First-principles data

Crystal & Space group & observed & Functional & Remark & Result \\
\hline
DyGa & Cmcm & ordered moment 9.8 μB (for Dy, give or take 0.2, at 3 K, by neutron diffraction) & r2SCAN meta-GGA & 4f moments left out & maximum atomic magnetic moment μ$_{max}$ 0.09 μB; μ$_{0M}$ 0.06 T; magnitude of the spin polarisation of the Fermi-level density of states 38 %; lowest energy among non-FM spin configurations, referenced to FM 8 meV per magnetic atom \\
Cu3V2O8 & P-1 & - & r²SCAN+U & - & maximum atomic magnetic moment μ$_{max}$ 0.70 μB; μ$_{0M}$ 0.00 T; lowest energy among non-FM spin configurations, referenced to FM -12 meV per magnetic atom \\